Computed values

GaAlIn₂P₃As in Cm, no. 8 by GGA-PBEsol -> theoretical band gap 0.94 eV
CuNi₃Ca₂P₄ in P4̄m2, no. 115 by r²SCAN -> 3d-projected local density of states at the Fermi level per eV per calcium atom 0.15, 3d-projected local density of states at the Fermi level per eV per nickel atom 0.47, 3d-projected local density of states at the Fermi level per eV per copper atom 0.15, 3p-projected local density of states at the Fermi level per eV per phosphorus atom 0.28
HfSc₂Ca₃O₉ in P3̄m1, no. 164, at the lattice parameters of Ba₃Sc₂HfO₉ by GGA-PBEsol -> density of electronic states g(E) within roughly 0.4 eV on either side of the Fermi level 0.743 states/eV per atom
Ge₆SSe₃Te₂ in P1, no. 1, Sb-on-Te substitution (Sb_Te) (site 2 of 2), 1-in-8 replacement by GGA-PBEsol -> substitution energy 0.74 eV
In₃IrZr₁₂ in P4/mmm, no. 123 by r²SCAN -> interband part of Im ε(ω) at a photon energy of 3 eV 13, interband part of Im ε(ω) at a photon energy of 5 eV 8.4
MnNaP in P4/nmm, no. 129, at 300 kelvin by r²SCAN -> lattice contribution to the thermal conductivity along a within one grain of size 100 nm 5.3 W/mK, intragranular κ_lat along the b axis (grain size 100 nm) 5.3 W/mK, intragrain lattice thermal conductivity along c for a grain size of 100 nm 1.9 W/mK
ZnSeO₄ in Pmn2₁, no. 31 by r²SCAN -> Zn 3d orbital occupancy per atom 10, occupied Zn 3d band center relative to the valence band maximum -3.92 eV, Se 4p orbital occupancy per atom 1.4, occupied Se 4p band center relative to the valence band maximum -5.45 eV, O 2p orbital occupancy per atom 5.0, occupied O 2p band center relative to the valence band maximum -2.44 eV
NbBr₅ in P1̄, no. 2 by rev-vdW-DF2 -> V/N 30.7 Å3/atom; vs measured: volume = 30.28 Å³/atom (215 K, diffraction)